Calculations on C2H8N2 in #14 with rVV10 yield a mean atomic volume of 7 Å³/atom. Measurements on C2H8N2 (P21/c) find a volume of 7.19 Å³/atom (296 K, diffraction). With DFT-r2SCAN, we obtain for Sc4IrAu in #123 (in the unit cell of Ti4IrAu) (remark: doubtful: the run may have ended in a false, metastable or unconverged electronic or spin state) a lowest optical phonon frequency at Γ (imaginary shown as negative) of 73.31 1/cm. With r2SCAN+U, we obtain for HfMoO4 in #12 an average second-order on-site IFC of Hf atoms of 325 N/m, an average second-order on-site IFC of Mo atoms of 416 N/m and an average second-order on-site IFC of O atoms of 214 N/m. Calculations on Sc4CoGa12 in Im-3m with DFT-r2SCAN yield a stiffness coefficient c11 of 180 GPa, a stiffness coefficient c12 of 53.7 GPa and a stiffness coefficient c44 of 54.1 GPa.